Q: What does MACE-MPA-0 (machine-learned potential) give for Sc2FeGa4Ge2 in I4/mmm?
A: The ΔH$_f$ is -0.4 eV atom⁻¹.

Task: estimate the MACE-MPA-0 (machine-learned potential) result for HfNi in P31m.
Answer: ΔH$_f$ -0.4 eV atom⁻¹
Measurements on HfNi (Cmcm) find a formation enthalpy of -0.5006 eV/atom (298 K, direct synthesis calorimetry).